Simulation summary

[DFT-r2SCAN] Na5AmO6 (C2/m, monoclinic): bulk modulus = 61 GPa
[DFT-r2SCAN] Ca2Pt6AsP (Pmmn): ε1 at 633 nm = -2.2, absorptive part ε2 of the complex permittivity for 633 nm light = 15
[r²SCAN+rVV10] interface between Al3Sc (111) and wurtzite-structured AlN (11−20): interface distance d_int = 2.19 Å
[r²SCAN+rVV10 and r²SCAN] WOF4 (I4, tetragonal): maximum longitudinal piezoelectric stress coefficient = 2.19 C m⁻², maximum longitudinal piezoelectric coefficient d33* = 18.4 pC/N, largest shear piezoelectric strain coefficient = 20.8 pC/N, abs(dh) = 3.4 pC/N, maximum longitudinal g coefficient = 202 mV m/N, maximum thickness-mode electromechanical coupling coefficient k_t² = 42.8 %
[r²SCAN+rVV10] Ca5MnSe6 (C2/m, monoclinic), T = 600 K: median free path ℓ of the phonons that carry heat = 17 nm, median group velocity vg of the heat carriers = 2.5 km/s, median phonon lifetime (heat-carrying modes) = 6.8 ps
[r²SCAN+rVV10] rock-salt PbTe(210) slab, terminated by half a plane of PbTe over PbTe: displacement of surface tellurium atoms away from the middle of the slab = 0.02 Å, displacement of surface lead atoms away from the middle of the slab = -0.20 Å
[DFT-r2SCAN] ScHfRu (Amm2): ε1 at 633 nm = 2.3, absorptive part ε2 of the complex permittivity for 633 nm light = 23
[r²SCAN+rVV10] C6H6N2S (P2_1/c, monoclinic): hydrostatic pressure coefficient of the energy gap = 9.0 meV/GPa, calculated band gap volume deformation potential = -0.11 eV, calculated rate of change of the minimum vertical gap with the natural logarithm of volume = 0.06 eV, bulk modulus of elasticity = 12.5 GPa
[DFT-HSE06] Ca3BN3 (P6_3/m, hexagonal): average volume per atom = 14.1 Å³/atom; vs expt.: Ca3BN3 (P4/mmm): volume = 14.78 Å³/atom (diffraction)
[HSE06 + spin-orbit coupling] ordered Cd0.5Zn0.5Te (Cm, monoclinic): intrinsic carrier conc. (T = 900 K) = 8.1e+14 per cm³
[DFT-r2SCAN] Ti4NiZn (P4/mmm, tetragonal): SC transition temperature (mu star = 0.10) = 1.2 K, SC transition temperature (mu star = 0.16) = 0.24 K
[HSE12s] MgZrZn2, (110) thin film, ca. 12 Å thick, outermost magnesium exchanged for lithium: electron work function = 4.22 eV